Calculated properties

Nb$_2$PtAl (Fm$\bar{3}$m)
functional: r²SCAN
density: 10.03 g/cm³
energy above competing phases: 482 meV/atom
cohesive energy: 5.71 eV/atom
states at Fermi level: 1.19 per eV per atom

rutile TiO$_2$ (P4$_2$/mnm), V$_{\mathrm{O}}$ (q = 0) defect, 24-atom cell
functional: revPBE
remark: doubtful: the moment doesn't fit the electron count, so bands are partly filled on this k-mesh
theoretical widest gap near the Fermi level: 2.002 eV
theoretical gap between filled and empty levels: 0.000 eV
experiment: undoped TiO2 (rutile, P42/mnm): band gap = 3.0 eV (bulk)

NaMgSb (P4/nmm)
functional: r²SCAN
density: 3.41 g/cm³
energy above competing phases: -118 meV/atom
cohesive energy: 2.44 eV/atom

LiAlOS (P4/nmm)
functional: r²SCAN
density: 2.40 g/cm³
energy above competing phases: 178 meV/atom
cohesive energy: 4.82 eV/atom

alpha-Sn (Fd-3m), at 1.5 GPa
functional: r²SCAN
theoretical band gap: 0.00 eV
experiment: Sn (α (gray tin), Fd-3m) at ambient pressure: band gap = 0.0 eV (zero-gap)

K$_5$SeCl$_3$ (P$\bar{6}$2m)
functional: PBE+D3(BJ)
theoretical smallest direct gap: 0.771 eV

Ca$_2$SeI$_2$ (R$\bar{3}$m)
functional: r²SCAN+rVV10
density: 4.06 g/cm³
energy above competing phases: 14 meV/atom
cohesive energy: 4.04 eV/atom

Al$_2$NP (P3m1)
functional: DFT-LDA
lowest optical phonon at the zone centre (negative if imaginary): 147.2 cm⁻¹

KLiSrH$_4$ (I4mm)
functional: r²SCAN
volume: 14.6 Å³ per atom

Eu$_2$GaAl$_2$Ge$_4$ (Cmce)
functional: PBE+U
theoretical gap between filled and empty bands at the mesh's k-points, which can be wider than the band gap (0 if under 0.1 eV): 0.00 eV

Ca4SeS3 (Cmmm)
functional: r²SCAN+rVV10
density: 2.95 g/cm³
energy above competing phases: 8 meV/atom
cohesive energy: 5.04 eV/atom

Sr$_2$Mn$_2$SbAsF$_2$ (P4mm)
functional: r²SCAN, averaged at 300 K
mean hole mass: 0.49 mₑ

layered hexagonal MgMoN$_2$, at 4 GPa
functional: GGA-PBEsol
remark: without LO-TO splitting
highest zone-center phonon frequency: 795 cm⁻¹

Ba$_2$LaTaO$_6$ (C2/m)
functional: r²SCANh
net magnetic moment: 0.00 μB per atom

CsCuCd3S4 (P3m1)
functional: r²SCAN+rVV10
formation energy: -0.78 eV per atom

Sn3GeS8 (P2/m), sheet, 1 layer
functional: PET-OMAD-S+D3(BJ) (machine-learned potential)
cleavage energy: 0.50 J/m²

BaCaLaRuO$_6$ (P2$_1$)
functional: r²SCAN
net magnetic moment: 0.00 μB per atom

Li$_5$CdO$_3$ (P2$_1$/m)
functional: a calculation of effective masses (r²SCAN on HSE06's structure, without spin-orbit coupling)
remark: or more
electron mass in the heaviest direction: 50 mₑ
hole mass in the heaviest direction: 50 mₑ

Zr$_3$Ti$_4$Al$_2$ (P6$_3$/mmc)
functional: r²SCAN
net magnetic moment: 0.16 μB per atom

Na$_2$FeGaTe$_4$ (I$\bar{4}$2m)
functional: r²SCAN+rVV10
volume: 28.0 Å³ per atom

Tl$_4$Ag$_2$Se$_3$ (C2/m)
functional: HSE
theoretical least direct gap: 0.30 eV

Heusler LiNi$_2$Sn
functional: GGA-PBEsol
volume: 12.9 Å³ per atom
experiment: volume = 13.25 Å³/atom (diffraction)

SrGa$_4$ (Fmmm)
functional: PBE+D4
density of states within about 0.4 eV of the Fermi level: 0.233 states/eV per atom

PtVO$_4$ (I4$_1$md), element: V
functional: PBEsol+U+V (U and V by linear response)
band gap by PBEsol+U+V: 2.05 eV